First-principles data

r2SCAN+rVV10 gives TlVMo3S8 [#187] a shear modulus of 24 GPa and a Young's modulus of 61 GPa. r2SCAN+D3(BJ) predicts that WAsBr [#186] has a hole mass (harmonic mean over directions) of 2.071 m_e. r2SCAN+rVV10 gives Ag (metallic silver) (remark: doubtful) a density of states within about 0.4 eV of the Fermi level of 0.301 states/eV per atom. DFT (PBE) gives TaV2 [#194] a bulk modulus of 199 GPa. In the lab, TaV2 (C15, Fd-3m) shows a bulk modulus of 194 GPa (298 K). RPBE gives ordered Cd0.5Zn0.5S [#115] (-2.4% isotropic strain within the (001) plane) a lowest optical phonon at the zone centre (negative if imaginary) of 67.03 cm⁻¹. DFT (PBEsol) predicts that LaGa2 [P6/mmm] has a resistivity times mean free path, ρλ (in the basal plane) of 15.44 10⁻¹⁶ Ω m² and a resistivity times mean free path, ρλ (along c) of 20.73 10⁻¹⁶ Ω m². r2SCAN meta-GGA gives CoSbSe [#10] a density of 7.62 g/cm³, an energy above competing phases of 122 meV/atom, a cohesive energy of 3.44 eV/atom and a states at Fermi level of 0.44 per eV per atom. When CoSbSe (marcasite type, Pnnm) is measured, the density is 7.68 g/cm³ (298 K, X-ray density). MACE-MPA-0 (machine-learned potential) gives α-diplatinum silicide (remark: doubtful) a formation energy of -0.7 eV/atom. Experimentally, it has a formation enthalpy of -190 kJ/mol (298.15 K, calorimetry). VASP (PBEsol with hybrid band edges) gives BP, doped with 10^19.1 cm⁻³ Be, grown at 1100 °C with anion share 0.45 a log10 of the holes per cm³ of 18.91, a log10 of the compensating charge per cm³ of 14.95 and a supersaturation of 0.0785 eV. PBE+D3(BJ) predicts that Al4Sb3P [P-43m] has an energy of mixing from AlP and AlSb in the F-43m structure of 50.26 meV/atom. DFT (PBEsol) predicts that A7 elemental antimony (uniaxially strained by -0.5% along [1-100]) has a volume of 30 Å³/atom. As measured, unstrained Sb (R-3m) has a volume of 30.20 Å³/atom (diffraction). r2SCAN meta-GGA predicts that BaLaO(BO3) [#187] has a formation energy of -3.3 eV/atom. DFT-LDA gives zincblende cadmium(II) selenide (under 1 GPa pressure) a volume of 27 Å³/atom. As measured, CdSe (P63mc) at ambient pressure has a volume of 28.05 Å³/atom (diffraction). rev-vdW-DF2 gives Mo3WS8 [Imm2] a hole mass (harmonic mean over directions) of 0.762 m_e. a test of r2SCAN+rVV10's magnetic order (no splitting calculated) gives LiScCrSe3 [P6322] a mean altermagnetic splitting in HSE06 of 0.000 eV. DFT (PBEsol) gives Ni2In-type Mg2Sn [P63/mmc] a computed band gap of 0.0 eV. As measured, Mg2Sn (Fm-3m) has a band gap of 0.33 eV (0 K, indirect). r2SCAN meta-GGA predicts that Mn2Rh2B [#123] has a density of 8.18 g/cm³, an energy above competing phases of 147 meV/atom, a cohesive energy of 5.02 eV/atom and a states at Fermi level of 0.21 per eV per atom. r2SCAN+rVV10 predicts that AgPN2 [#122] has a magnetic moment of 0.0 μB/atom. r2SCAN meta-GGA gives Ag7O8(O2) [#166] a largest atomic moment of 0.51 μB, a magnetisation of 0.08 T, a size of the spin polarisation at Fermi level of 31 % and a lead of parallel spins over the best other order of 4 meV per magnetic atom. r2SCAN+D3 predicts that BaN2 (barium diazenide) [#15] has a difference between the highest and the lowest plasma frequency of 2.61 eV. r2SCAN+U gives Fe2VF6 [#136] a largest atomic moment of 3.46 μB, a magnetisation of 0.00 T and a lead of parallel spins over the best other order of -19 meV per magnetic atom. optB88-vdW gives a sheet of W3Se5S (remark: doubtful) an ionization potential of 5.4 eV. PET-OMAD-S (machine-learned potential) gives HfAu2Al [#225] a volume of 17 Å³/atom. r2SCAN meta-GGA predicts that ThCr2Si2-type TlCo2S2 [#139] has a density of 6.81 g/cm³, a cohesive energy of 3.87 eV/atom and a states at Fermi level of 0.39 per eV per atom.